Calculated properties

| compound | space group | system | expt. | method | remark | result |
|---|---|---|---|---|---|---|
| hexagonal tungsten sulfoselenide | P-6m2 | rhenium at the tungsten position (Re_W), crystallographic site 1d, x/a = 1/3, y/b = 2/3, z/c = 0.5 | - | r2SCAN+rVV10 with HSE06 band edges | - | (0/+) defect level above the top of the valence band 1.12 eV; (0/+) defect level below the bottom of the conduction band 0.05 eV |
| rock-salt protactinium nitride | - | - | - | r²SCAN | - | mass density 13.46 g/cm³; E_hull (compound itself excluded from the hull) -160 meV per atom; cohesive energy 7.37 eV atom⁻¹; DOS at EF 0.55 per eV per atom |
| orthorhombic FeRhNi6 | Fmmm | - | - | PBEsol+DMFT | - | largest long-lived d-shell local moment in the paramagnetic state 2.530 μB; max. d-shell μ_inst 2.768 μB |
| orthorhombic MgNi2Sn2 | Pmmn | (010)-oriented surface, outermost layer MgNi2Sn2, subsurface MgNi2Sn2 | - | r²SCAN | - | out-of-plane displacement of outer magnesium atoms (positive away from the slab centre) 0.04 Å |
| triclinic KSrFe2I8 | P1 | - | - | r2SCAN+U+rVV10 | - | Sr quadrupolar coupling magnitude 22.2 MHz; maximum strontium nuclear quadrupole resonance (NQR) frequency 3.59 MHz |
| NiAlSc (26.7% Sc) | Pm-3m | random solid solution | - | r²SCAN | - | ΔH_mix 19.4 meV per atom; regular-solution interaction parameter 0.198 eV per shared site; mass density 5.89 g/cm³; volume expansion relative to Vegard's rule 0.5 % |
| tetragonal Mg2Ir5AlP2 | P4/mbm | - | - | r²SCAN | - | EFG tensor eigenvalue Vzz for Mg 0.84 ×10²¹ V/m²; EFG asymmetry parameter η at the Mg site 0.50; Mg quadrupolar coupling magnitude 4.05 MHz; maximum magnesium nuclear quadrupole resonance (NQR) frequency 1.16 MHz; EFG tensor eigenvalue Vzz for Al 0.00 ×10²¹ V/m²; EFG tensor eigenvalue Vzz for P -2.51 ×10²¹ V/m² |
| chlorspodiosite (Ca2(PO4)Cl) | - | n-type carriers | - | r2SCAN + spin-orbit coupling | - | maximum PF/τ at 300 K 3.0 ×10¹⁰ W/(m K² s); maximum PF/τ at 600 K 8.1 ×10¹⁰ W/(m K² s); maximum PF/τ at 900 K 14 ×10¹⁰ W/(m K² s) |
| tetragonal LaTiNbIr2 | I-4m2 | - | - | r²SCAN | - | La 5d contribution to N(EF) in states per eV per La atom 0.69; La 4f contribution to N(EF) in states per eV per La atom 0.062; Ti 3d contribution to N(EF) in states per eV per Ti atom 0.67; Nb 4d contribution to N(EF) in states per eV per Nb atom 0.56; Ir 5d contribution to N(EF) in states per eV per Ir atom 0.15 |
| Cu2CdGeS4 | I-42m | - | Cu2CdGeS4 (Pmn21): highest zone-centre phonon 388 cm⁻¹ (powder, 295 K, micro-Raman) | GGA-PBEsol | without LO-TO splitting | highest optical phonon frequency at Γ 368 cm⁻¹ |
| monoclinic KCaNiCl6 | C2 | - | - | r2SCAN+U+rVV10 | - | E_above_hull 136 meV per atom; mass density 2.35 g/cm³ |
| cubic Cu6NAsBi2 | Fm-3m | - | - | r²SCAN | - | formation energy 0.38 eV atom⁻¹ |
| trigonal Zn5Se4S | P3m1 | - | - | r2SCAN + spin-orbit coupling | - | number density of carriers of each sign without doping at 900 K 2.6e+14 per cm³ |
| rhombohedral RbPrS2 | R-3m | biaxially strained by +1.5% in the (0001) plane | - | GGA-PBEsol | - | density of states within about 0.2 eV of the Fermi energy 2.163 states/eV per atom; mean Fermi velocity ⟨vF⟩ 0.399 10⁵ m/s; spin polarization near the Fermi level 100 %; highest spin moment of any atom 1.914 μB |
| lanthanum oxyiodide/PtSSe van der Waals heterostructure | - | - | - | r2SCAN+rVV10 with HSE06 band edges | - | CBO (LaOI relative to PtSSe) 1.37 eV |
| monoclinic YIn2GaS6 | C2/c | - | - | r2SCAN+rVV10 | - | splitting of the top two valence bands 0.21 eV |